Simulation summary

BaGeF (R-3m, no. 166) was studied in r2SCAN, where its volume equals 24.0 Å³ per atom.

Experimentally, Ca5Pb9MnSi9O33 (P-6) has a volume of 14.93 Å³/atom (diffraction). Within r2SCAN+U, Ca₅Pb₉MnSi₉O₃₃ (P-6, no. 174) is found to have a volume of 14.9 Å³ per atom.

Within r2SCAN, Er-124 (Ba₂ErCu₄O₈) is found to have a volume of 13.3 Å³ per atom.

TaHfV2N4 (Pmm2) was studied in HSE12s, where its volume equals 9.8 Å³ per atom.

Within PET-MAD-S 1.6 (machine-learned potential), NbRuCu₂ (P4/mmm, no. 123) is found to have a volume of 13.6 Å³ per atom.

Within r2SCAN, Hf₂NbVO₈F₂ (Cm, no. 8) is found to have a volume of 16.3 Å³ per atom.

Within rev-vdW-DF2, Sb₂Ga₂SSe₅ (Cm, no. 8) (uniaxial strain ε = +1.5% along [001]) is found to have a volume of 24.8 Å³ per atom.

Ag₂ZnSiS₂Te₂ (Fmm2, no. 42) was studied in HSE06, where its volume equals 25.4 Å³ per atom.

SrV₂F₁₂ (P-4m2, no. 115) was studied in r2SCAN+rVV10, where its volume equals 14.6 Å³ per atom.

Lu₃Se₂S₂ (P-1, no. 2) was studied in MACE-MPA-0 (machine-learned potential), where its volume equals 24.1 Å³ per atom.

Ba₂Sr₂Mg₄SiGe₃ (I4mm, no. 107) was studied in PBEsol, where its volume equals 26.7 Å³ per atom.

Within r2SCAN+U, MnSi(BO₃)₂ (R-3, no. 148) is found to have a volume of 8.7 Å³ per atom.

LiPaAsO (P4/nmm, no. 129) was studied in r2SCAN, where its volume equals 16.7 Å³ per atom.

AgCuIn₂Se₄ (I-4, no. 82) was studied in r2SCAN+rVV10, where its volume equals 25.8 Å³ per atom.

RbSrBi (P4/nmm, no. 129) was studied in PET-OMat-S (machine-learned potential), where its volume equals 49.2 Å³ per atom.

Within PBEsol, Sr₄Cu₄Sc₃AlN₄ (I4mm, no. 107) is found to have a volume of 18.6 Å³ per atom.

BaSrSn (Pnma, no. 62) was studied in PBEsol, where its volume equals 39.6 Å³ per atom.

Within PBEsol, Hg₂Cd₃S₄Se (R3m, no. 160) ((0001) in-plane biaxial strain of +3%) is found to have a volume of 26.4 Å³ per atom.

A chemically disordered alloy of W₀.₅Nb₀.₅B (Cmcm, no. 63) was studied in r2SCAN, where its volume equals 10.8 Å³ per atom.

Within r2SCAN, SrIrPdGaSn (P4/nmm, no. 129) is found to have a volume of 21.0 Å³ per atom.

Within revPBE+D3, WAl₄ (Cm, no. 8) is found to have a volume of 15.4 Å³ per atom.

ScZr2MgN (P4/mmm) was studied in rev-vdW-DF2, where its volume equals 18.1 Å³ per atom.

Within PET-OMat-S (machine-learned potential), Pt₅CoAl₄ (P4/mmm, no. 123) is found to have a volume of 14.4 Å³ per atom.

Sr₂TbPaO₆ (P2₁/c, no. 14) was studied in r2SCAN, where its volume equals 15.7 Å³ per atom.